Calculated properties

Within r²SCAN+rVV10, monoclinic SbSe (C2/m) is found to have a G of 10.9 GPa, a Young's modulus E of 28.4 GPa, a Poisson's ratio of 0.30, a mass per unit volume of 5.64 g/cm³, a bulk modulus (K) of 19.6 GPa and a universal elastic anisotropy index of 9.1.
Interstitial Hf in baddeleyite-type HfO2 was studied in hybrid DFT (HSE06) (remark: further charges may be stable), where its (3+/4+) thermodynamic transition level above the valence band edge equals 3.16 eV, its (3+/4+) thermodynamic transition level below the conduction band edge equals 2.55 eV, its (2+/3+) thermodynamic transition level above the valence band edge equals 3.94 eV, its (2+/3+) thermodynamic transition level below the conduction band edge equals 1.78 eV, its (+/2+) thermodynamic transition level above the valence band edge equals 4.28 eV and its (+/2+) thermodynamic transition level below the conduction band edge equals 1.44 eV.
Within DFT (r2SCAN), orthorhombic Rh6AuZn5 (Immm) is found to have a lightness (L*) of 79, a color coordinate a* of 0.00, a CIELAB yellow-blue coordinate b* of 0.00 and a CIELAB chroma of 1.
MgZn2S2Se (P3m1) (on the lattice of CdZn2S2Se) was studied in DFT (r2SCAN), where its mean nearest-neighbour distance equals 2.414 Å and its mean Mg-site bond distance (CN = 4) equals 2.463 Å.
Within r²SCAN+rVV10, the (110) surface of tetragonal Ag2ScGaSe4 (I-4) (terminated by Se over AgSc, from the bulk band edges) is found to have a surface ionization potential of 6.8 eV.
Within DFT (r2SCAN), Au2CdP8 (P21/c) is found to have a G of 35 GPa and a Young's modulus E of 91 GPa.
orthorhombic V2BC (Amm2) (with the lattice vectors of Ti2BC) was studied in DFT (PBEsol) (remark: without LO-TO splitting), where its highest optical phonon frequency at Γ equals 632 cm^-1.
Within DFT (r2SCAN), LaMg2H7 (P41212) (at 300 K) is found to have a κL ∥ a (within one 100 nm grain) of 4.1 W/m-K, an intragrain lattice thermal conductivity along b for a grain size of 100 nm of 4.1 W/m-K and a lattice thermal conductivity κL of an individual 100 nm crystallite along the c axis of 3.5 W/m-K.
Within HSE06+D3(BJ), Nb2O2IBr3 (P1) is found to have a computed band-gap energy of 1.8 eV.
Within r²SCAN+rVV10, tetragonal K2RuOsP2 (P-4m2) is found to have an E_form of -0.5 eV atom⁻¹.
Rb3Ni2PaO6 (C2/m) was studied in r²SCAN+U, where its mean atomic volume equals 15 Å³/atom.
Within r²SCAN+rVV10 shifted to the HSE06 gap, koettigite (Zn3(AsO4)2·8H2O) is found to have a n(589 nm) at 17° from the a axis of 1.65, a refractive index along the b axis at 589 nm of 1.67 and a refractive index (589 nm, 32° from c) of 1.68. In the lab, it shows a refractive index of 1.638 (koettigite, at 589 nm).
Interstitial P in cubic ordered Ga0.25Al0.75P (P-43m) was studied in r²SCAN with HSE06 band edges, where its zero-phonon line energy E_ZPL for capture of a hole by the defect with charge 0 equals 1.26 eV, its lattice relaxation energy for hole capture by the 0 charge state equals 0.82 eV, its mean phonon energy Eph for capture of a hole by the 0 charge state equals 17 meV, its Huang–Rhys factor (lower bound) for hole capture in the 0 charge state equals 48.8 and its classical activation barrier to radiationless hole capture at a centre of charge 0 equals 0.06 eV.
PtIn4 (Im-3m) was studied in DFT (r2SCAN), where its E_form equals -0.2 eV atom⁻¹.
cubic ordered CdTe0.75Se0.25 (P-43m) was studied in r²SCAN+rVV10 and r²SCAN, where its maximum e33 over all directions equals 0.13 C/m2, its longitudinal piezoelectric d constant maximised over direction equals 3.2 pC/N, its max. piezo charge constant d (shear mode) equals 5.6 pC/N, its magnitude of the piezoelectric charge constant under hydrostatic pressure equals 0.0 pC/N, its longitudinal g_max equals 34.5 mV m/N and its max. thickness-mode k² equals 0.2 %.
Within r²SCANh, rhombohedral CdTiO3 (R3c) is found to have a computed band-gap energy of 4.0 eV. As measured, CdTiO3 (Pnma) has a band gap of 2.8 eV (powder, diffuse reflectance).
LiCmTe2 (R-3m) was studied in r²SCAN+rVV10, where its E(VB) − E(VB−1) in the spin channel of the valence-band maximum equals 0.00 eV.
Within HSE06 + spin-orbit coupling, conduction electrons in monoclinic Ca2Mg5Si8O22F2 (C2/m) is found to have a 900 K Seebeck coefficient when doped to 1e+18 carriers per cubic centimeter of -540 μV K⁻¹, a 900 K Seebeck coefficient when doped to 1e+19 carriers per cubic centimeter of -343 μV K⁻¹ and a 900 K Seebeck coefficient when doped to 1e+20 carriers per cubic centimeter of -160 μV K⁻¹.
orthorhombic Cs2LiAsO4 (Cmc2_1) (temp. 300 K) was studied in DFT (r2SCAN), where its lattice heat conductivity equals 1.0 W/m-K, its lattice contribution to thermal conductivity in the isotopically pure limit equals 1.0 W/m-K, its polycrystalline lattice thermal conductivity (100 nm grain size) equals 0.86 W/m-K, its phonon thermal diffusivity equals 0.57 mm²/s, its constant-volume volumetric heat capacity ρc_v equals 1.76 MJ/(m³ K) and its anharmonic linewidth/frequency (heat-capacity-weighted, %) equals 4.7.
Within DFT (LDA), trigonal Ag2Ga2S3Te (P3m1) is found to have a mean atomic volume of 22 Å³/atom.
tetragonal LiBiPd2O4 (P4/nmm) (temp. 300 K) was studied in DFT (r2SCAN), where its median mean free path of heat-carrying phonons equals 110 nm, its median group velocity vg of the heat carriers equals 1.8 km/s and its median heat-carrier lifetime equals 49 ps.
monoclinic AuSn2Se4 (Cc) was studied in r²SCAN+rVV10, where its DOS at the Fermi level equals 0.24 per eV per atom.
Within G0W0 from PBE, monoclinic RbAuCl4 (C2/c) (structure relaxed with r2SCAN+rVV10) is found to have a computed band-gap energy of 4.0 eV. As measured, it has an optical gap of 2.37 eV (layered ABX4 type, monoclinic, powder absorption spectroscopy).
orthorhombic BaCu2SnSe4 (Ama2) was studied in r²SCAN+rVV10 and r²SCAN, where its single-crystal elastic constant C44 equals 19.2 GPa, its single-crystal elastic constant C55 equals 23.4 GPa and its single-crystal elastic constant C66 equals 21.9 GPa.